First-principles data

## Sc2Zn2O5 (space group R3m, rhombohedral)
a hybrid's calculation of manganese's light (HSE06 ΔSCF on r2SCAN+U's structure, scaled to measurement) results
photon energy of Mn(II) emission: 2.033 eV

## AuPtCa2 (space group Fm-3m, cubic)
DFT (r2SCAN) results
Drude plasma frequency: 5.85 eV
square root of the mean-square Fermi velocity: 7.29 ×10⁵ m/s
product of electrical resistivity ρ and carrier mean free path λ: 11.8 ×10⁻¹⁶ Ω m²